DFT results

Crystal	Symmetry	Theory	Atomic volume [A^3/atom]	experimental value
Ba3V2O8	R-3m	r²SCAN	15.9	volume = 15.70 Å³/atom (diffraction)